Simulation summary

We ran r²SCAN on CuSn₄S₈ (F4̄3m) and found that its elastic constant C11 is 78.4 GPa, its elastic constant C12 is 47.6 GPa and its elastic constant C44 is 38.2 GPa.
When n-type carriers in Au₂SnF₈ (P1̄) is calculated with HSE06 + spin-orbit coupling, the Seebeck coefficient at 300 K and a carrier concentration of 1e+18 cm⁻³ is -777 uV/K, the Seebeck coefficient at 300 K and a carrier concentration of 1e+19 cm⁻³ is -578 uV/K, the Seebeck coefficient at 300 K and a carrier concentration of 1e+20 cm⁻³ is -380 uV/K and the Seebeck coefficient at 300 K and a carrier concentration of 1e+21 cm⁻³ is -178 uV/K.
When TiGeVO6 (Pna21) is calculated with r2SCAN+U (remark: the magnetic order is undecided), the highest magnetic moment on any atom is 0.77 μB, the μ_0M_s is 0.13 T and the E(lowest non-FM order) − E(FM) is 0.0 meV per magnetic atom.
We ran r²SCAN on NaBa₃NbO₆ (R3̄c) and found that its Bader partial charge averaged over Na sites is 0.86 e, its Bader partial charge averaged over Ba sites is 1.55 e, its Bader partial charge averaged over Nb sites is 2.78 e and its Bader partial charge averaged over O sites is -1.38 e.
When CmAtBr₂ (C2/m) is calculated with r2SCAN+rVV10, the absolute local spin moment on curium including SOC is 6.57 μB.
We ran r2SCAN+U on Fe₄WO₉ (P1̄) and found that its volume is 10.7 Å3/atom.
When silver aluminum selenide (P3m1) ((0001)-plane biaxial strain: -1%) is calculated with HSE, the calculated minimum vertical band gap is 1.958 eV. Experiment gives unstrained AgAlSe2 (I-42d) a band gap of 2.5 eV.
When orthorhombic URe₂ is calculated with r²SCAN, the modulus of elasticity in shear is 29.0 GPa, the Young's modulus E is 82.8 GPa, the Poisson ratio is 0.43, the D_calc is 18.6 g/cm3, the bulk modulus −V(∂P/∂V) is 184 GPa and the universal elastic anisotropy index is 2.6.
When Ti4Co2AgIn4 (P2/m) (+2.4% biaxial strain in the (001) plane, other dimensions held) is calculated with r²SCAN, the calculated band-gap energy is 0.00 eV.
When the point defect V_S in RbDyS₂ (R3̄m) is calculated with r2SCAN+rVV10 with HSE06 band edges (remark: further charges may be stable), the FWHM at 300 K of the luminescence from hole capture by a centre of charge +1 is 0.46 eV.
We ran r2SCAN+rVV10 with HSE06 band edges on the point defect Zn_Ga in MgGa₂Se₂S₂ (R3̄m) and found that its unpaired electron number in the q = +1 state is 0.00, its unpaired electron number in the q = 0 state is 1 and its unpaired electron number in the q = -1 state is 0.00.
We ran LAK on a (100)-oriented Hg₃STe₂ surface (I4̄m2) (6.7 Å slab) and found that its surface electron affinity (EA) is 4.44 eV.
We ran HSE06 + spin-orbit coupling on n-type carriers in La₃Si₃Cl₂ (C2/m) and found that its maximum PF/τ at 300 K is 0.085 ×10¹⁰ W/(m K² s), its maximum PF/τ at 600 K is 1.1 ×10¹⁰ W/(m K² s) and its maximum PF/τ at 900 K is 3.9 ×10¹⁰ W/(m K² s).
We ran r²SCAN on Zr₅CoPt₂ (Pbam) and found that its N(EF) with SOC is 0.81 per eV per atom and its atomization energy per atom with SOC is 6.00 eV/atom.
When PbZn2SeTe2 (P3m1) is calculated with GGA-PBEsol, the calculated minimum vertical band gap is 0.933 eV.
We ran r²SCAN on K₄AgCl₅ (R3̄m) and found that its E_f is -1.90 eV/atom.
When Ni₂S₂ClI (Pmm2) is calculated with SCAN+rVV10 (remark: doubtful: it includes the strain energy of another functional's geometry), the E_f is -0.52 eV/atom.
When hexagonal molybdenum ditelluride (+1% [112̄0] uniaxial strain) is calculated with rMS-RPBEl, the calculated minimum vertical band gap is 0.990 eV. As measured, unstrained MoTe2 (P63/mmc) has a smallest direct gap of 1.03 eV (room-temperature photoluminescence).
When Sr2ZnO2IBr (I4mm) is calculated with r2SCAN+rVV10, the 3d orbital population per Zn atom (occupied states) is 9.9, the occupied Zn 3d band centre relative to the VBM is -6.15 eV, the 2p orbital population per O atom (occupied states) is 5.4, the occupied O 2p band centre relative to the VBM is -2.87 eV, the 5p orbital population per I atom (occupied states) is 5.7 and the occupied I 5p band centre relative to the VBM is -2.68 eV.
We ran HSE on Ac₃CuAl₂O₉ (P3̄m1) and found that its calculated band-gap energy is 2.08 eV.
We ran BEEF-vdW on Zr2Co2Sn (P4/mbm) (+1.5% uniaxial strain along [001]) and found that its density of states within about 0.2 eV of the Fermi energy is 0.898 states/eV per atom, its energy relative to the unstrained structure is 1.426 meV per atom and its σ (uniaxial, tension positive) is 1.572 GPa.
When LaRhIr2B2 (Cmmm) is calculated with r²SCAN, the ⟨ε2^inter⟩ (800–2500 nm) is 23.
When K3AsSe3 (P213) is calculated with r2SCAN+rVV10, the occupied Se 4p band centre relative to the VBM is -1.25 eV.
We ran r²SCAN on CePtAl₅ (P4/mmm) and found that its ωp is 3.39 eV, its RMS Fermi velocity is 4.37 ×10⁵ m/s, its ρ0λ product is 21.7 ×10⁻¹⁶ Ω m², its smallest principal plasma frequency is 1.28 eV, its maximum plasma energy ħω_p is 4.05 eV and its ρ × λ (best axis) is 15.8 ×10⁻¹⁶ Ω m².
When a (100)-oriented Pb₂CdSSe₂ surface (I4mm) (8.4 Å slab) is calculated with r²SCAN, the surface ionization potential (IP) is 5.02 eV.
We ran GAM on cubic magnesium peroxide ((001)-plane biaxial strain: -1.5%) and found that its lowest ω_opt(Γ) (< 0 if imaginary) is 223.8 1/cm.
We ran HSE on Cr₂MoMnO₈ (Cm) and found that its maximum spin magnetic moment on a single atom is 3.428 μB.
When Li₂Bi₄Te (R3̄m) is calculated with r2SCAN+D4, the D_calc is 7.00 g/cm3, the signed distance to the hull of all other phases (positive above) is 102 meV per atom and the N(EF) is 0.01 per eV per atom.
We ran HSE on Au7Ag2 (P-31m) and found that its incompressibility is 135 GPa.
We ran r²SCAN on AgCuIn₂Se₄ (I4̄) (under an applied pressure of 4 GPa) and found that its lowest ω_opt(Γ) (< 0 if imaginary) is 26.99 1/cm.
When ZnScCrS₄ (Imma) (300 K) is calculated with r²SCAN, the phonon frequency at which cumulative κ_lat reaches 50% of the total is 48 1/cm and the phonon frequency at which cumulative κ_lat reaches 90% of the total is 134 1/cm.
We ran r²SCAN on the point defect Si_Al in Sc₆Al₂CO (Fm3̄m) (1 in every 8 substituted) and found that its density of states within about 0.4 eV of the Fermi energy is 0.478 states/eV per atom.